First-principles data

trigonal CaHfRuO$_{6}$ [P$\bar{3}$1c, No. 163] by r2SCAN -> nearest-neighbour Ru–O distance 1.92 Å, nearest-neighbour Hf–O distance 2.07 Å, nearest-neighbour Ca–O distance 2.37 Å
rock salt zirconium carbide [Fm$\bar{3}$m, No. 225] by r2SCAN -> average Bader charge of Zr 2.00 e, average Bader charge of C -2.00 e
cubic La$_{6}$Pd$_{13}$Zn$_{4}$ [Im$\bar{3}$m, No. 229], neutral lanthanum-site vacancy, La-rich by r2SCAN -> ΔE$_{f}$ without atomic relaxation 3.85 eV, ΔM$_{net}$ 0.0 Bohr magnetons
Ba2Cu6P5 [I4/mmm] by r2SCAN -> ħω_p 4.12 eV, r.m.s. Fermi speed 5.14 ×10⁵ m/s, electrical resistivity times electron MFP 15.6 ×10⁻¹⁶ Ω m², minimum plasma energy ħω_p 2.20 eV, Drude plasma energy (maximum over directions) 4.80 eV, resistivity × MFP along the best axis 11.7 ×10⁻¹⁶ Ω m²
orthorhombic Sc2NiRhIn4 [Amm2] by r2SCAN -> color coordinate L* 76, CIELAB red-green coordinate a* 0.00, b* coordinate in CIELAB colour space 0.00, metric chroma C*$_{ab}$ 1
triclinic C$_{4}$H$_{6}$N$_{4}$O$_{3}$S$_{2}$ [P$\bar{1}$, No. 2], P = 2 GPa by HSE06+D3 -> average volume per atom 10 A^3/atom; vs expt.: C4H6N4O3S2 (P-1) at ambient pressure: volume 10.81 Å³/atom (100 K, diffraction)
tetragonal La$_{2}$RuIr$_{3}$Ga$_{4}$ [P$\bar{4}$m2, No. 115] by r2SCAN -> unscreened free-electron (Drude) plasma energy 3.33 eV, lowest of the three principal unscreened plasma energies 2.59 eV, energy of the lowest plasmon mode 13.55 eV, −Re(ε)/Im(ε) at a wavelength of 633 nm 0.04, total solar absorptance of an opaque surface 42 %, fraction of daylight transmitted by a 10-nm-thick film 19 %
orthorhombic EuRuB$_{4}$ [Pbam, No. 55] by r2SCAN -> average Bader charge of Eu 1.46 e, average Bader charge of Ru 0.13 e, average Bader charge of B -0.40 e
tetragonal BaZrPt [P4/nmm, No. 129] by r2SCAN -> ε′(633 nm) -0.19, imaginary part of the dielectric function at 633 nm 12
cubic NiPd$_{3}$O$_{8}$ [P4$_{3}$32, No. 212] by r2SCAN -> net magnetization 0.0 Bohr magnetons per atom
cubic Mg$_{3}$HgS$_{4}$ [P$\bar{4}$3m, No. 215], gold incorporated on the magnesium sublattice by the study of a defect (r2SCAN, along one configuration coordinate) -> full width at half height of the defect luminescence band at room temperature 0.40 eV, HR factor of the defect 22.7
hexagonal KNi$_{5}$Cu$_{3}$ [P6$_{3}$/mmc, No. 194] by r2SCAN (remark: the magnetic order is undecided) -> largest atomic magnetic moment 0.52 Bohr magnetons, spontaneous magnetization 0.00 T, absolute spin polarisation at the Fermi level 0.00 %, E(lowest non-FM order) − E(FM) 0.0 meV per magnetic atom
monoclinic zirconia, defect pair of chlorine incorporated on the oxygen sublattice and gallium incorporated on the zirconium sublattice by HSE06 (remark: the host may rearrange around Cl_O–Ga_Zr(+4)) -> (0/4+) level relative to the valence band maximum 0.76 eV, (0/4+) level's depth below the conduction band minimum 4.45 eV
BaCuSi4O10 [P4/ncc], (001) surface, ending in half a plane of Ba over CuO4 by r2SCAN -> energy of occupied surface states above the valence band maximum 0.12 eV, depth of empty surface states below the conduction band minimum 0.19 eV, direction-averaged surface stress (tensile positive) -0.6 N/m
tetragonal Ba$_{2}$MgZnN [P4/mmm, No. 123] by r2SCAN+rVV10 -> average volume per atom 27 A^3/atom
tetragonal Bi$_{2}$ScO$_{4}$F [P4/mmm, No. 123] by r2SCAN (remark: has imaginary modes; without LO-TO splitting) -> maximum zone-center phonon frequency (no LO-TO splitting) 592 cm⁻¹
cubic AgCr$_{4}$SnSe$_{8}$ [F$\bar{4}$3m, No. 216] by r2SCAN -> mean on-site interatomic force constant (IFC) for Ag 58 N/m, mean on-site interatomic force constant (IFC) for Cr 153 N/m, mean on-site interatomic force constant (IFC) for Sn 130 N/m, mean on-site interatomic force constant (IFC) for Se 118 N/m
rhombohedral Y$_{3}$IrO$_{6}$ [R$\bar{3}$, No. 148], zirconium incorporated on the yttrium sublattice, growth conditions most conducive to defect formation by r2SCAN with HSE06 band edges (remark: further charges may be stable) -> charge-state +1 formation energy (E$_{F}$ at the VB maximum) 0.18 eV
HfZrO4 [Cmmm], As on Zr's site, in the growth that favours it most by r2SCAN with HSE06 band edges -> defect formation energy at mid-gap 1.25 eV
cubic TiRuIrAl(110) slab [F$\bar{4}$3m, No. 216], 8.5 Å thick film by LDA (remark: doubtful: it includes the strain energy of another functional's geometry) -> surface energy per unit area 2.9 J/m2
tetragonal RbKNa$_{2}$S$_{2}$ [P4mm, No. 99] by r2SCAN+SOC -> spin splitting ΔE$_{VB}$ 0.00 meV, CB spin splitting 0.00 meV
RhAlBr6 [C2] by HSE06+BSE -> photon energy of the first optically allowed exciton resonance 2.643 eV
CaMgAg4 [P6/mmm] by r2SCAN -> ΔE$_{f}$ -0.1 eV/atom
orthorhombic Na$_{2}$Au$_{2}$SeS [Amm2, No. 38] by r2SCAN -> energy above the ground-state hull 27 meV atom⁻¹, cohesive energy per atom 3.15 eV/atom, density 6.29 g/cm^3, SOC-corrected formation energy -0.723 eV/atom
cubic diamond (carbon) by HSE06+D3 -> K$_{0}$ 478 GPa; vs expt.: bulk modulus 443 GPa (diamond)
Ca$_{3}$PN(110) on top of CdTe(110) by r2SCAN+rVV10 -> work of separation 1.10 J/m2, minimum interfacial distance 2.23 Å, interface dipole potential step ΔV -2.17 eV
Os(0001) in contact with Si-terminated FeSi-structured CoSi(111) by r2SCAN+rVV10 -> work of separation 4.20 J/m2, effective work of adhesion min(W$_{sep}$, 2γ_metal) 4.20 J/m2, Young–Dupré contact angle 81 deg, separation between the metal and substrate slabs 1.73 Å
tetragonal Sc$_{2}$ZnSi$_{2}$ [P4/mbm, No. 127] by MACE-MPA-0 (machine-learned potential) -> lowest optical phonon frequency at Γ (imaginary shown as negative) 81.63 cm⁻¹
Ag2Br3 [C2/m] by r2SCAN+rVV10 -> g(E$_{F}$) 0.57 per eV per atom
InAs–In$_{0.8125}$Al$_{0.1875}$As$_{0.9375}$Sb$_{0.0625}$ heterointerface on GaSb(001) by HSE06+SOC -> electron barrier from InAs into In$_{0.8125}$Al$_{0.1875}$As$_{0.9375}$Sb$_{0.0625}$ 0.240 eV, hole barrier from InAs into In$_{0.8125}$Al$_{0.1875}$As$_{0.9375}$Sb$_{0.0625}$ 0.013 eV, calculated band gap E$_{g}$ of InAs 0.263 eV, calculated band gap E$_{g}$ of In$_{0.8125}$Al$_{0.1875}$As$_{0.9375}$Sb$_{0.0625}$ 0.515 eV
tetragonal BaBi$_{4}$O$_{6}$Br$_{2}$ [I4/mmm, No. 139] by r2SCAN+rVV10 -> volume-normalised absorption cross-section of a small spherical particle in water over 400–700 nm 3.5 μm²/μm³, volume-normalised absorption cross-section of a small spherical particle in water over 700–1350 nm 1.2 μm²/μm³
LaLuCu2O5 [Cm], +2.4% uniaxial strain along [010] by PBEsol+DMFT -> calculated VBM–CBM gap 0.0 eV